At the hybrid DFT (HSE06) level, As1 Sb1 Sr3 [Pmmn, orthorhombic] shows a calculated band gap of 1.41 eV.
At the r²SCAN+rVV10 level, Ca2 Sb1 Zn1 [Amm2, orthorhombic] shows a colour CIELAB (L*) of 73, a colour CIELAB (a*) of -3, a colour CIELAB (b*) of 12 and a colour CIELAB (C*) of 12.
At the DFT (r2SCAN) level, Bi1 Mg2 O6 P1 [Pnma, orthorhombic] shows an electron Frohlich coupling of 4.13, an electron polaron binding of 233 meV and a mean longitudinal polar phonon of 53 meV.
According to DFT (r2SCAN), Mo5 Ti1 [Cmmm, orthorhombic] has a wavelength (dip in reflectance) of 400 nm and a reflectance (dip in reflectance) of 54 %.
According to DFT (r2SCAN), Al1 Ni6 Sc12 [Im$\bar{3}$, cubic] has a formation energy of -0.36 eV/atom.
Experiment gives AgGaSe2 (I-42d) a C11 of 80.1 GPa (inelastic neutron scattering), a C12 of 51.6 GPa (inelastic neutron scattering) and a C13 of 52.6 GPa (inelastic neutron scattering). According to DFT (r2SCAN), chalcopyrite silver gallium selenide [I$\bar{4}$2d, tetragonal] has an isotropic shear modulus of 17.2 GPa, an isotropic Young's modulus of 47.0 GPa, an isotropic Poisson's ratio of 0.364, an elastic constant C11 of 76.5 GPa, an elastic constant C12 of 49.7 GPa and an elastic constant C13 of 49.9 GPa.
According to DFT (r2SCAN), Ru5 W2 [R$\bar{3}$m, rhombohedral] has a density of states within about 0.2 eV of the Fermi level of 1.092 states/eV per atom.
According to r²SCAN+U, vanadyl molybdate [Cm, monoclinic] has a bulk over shear modulus of 1.62, a longitudinal sound speed of 5.98 km/s, a transverse sound speed of 3.48 km/s, a mean sound speed of 3.86 km/s, a Debye temperature of 501 K and a minimum lattice thermal conductivity of 1.4 W/(m K).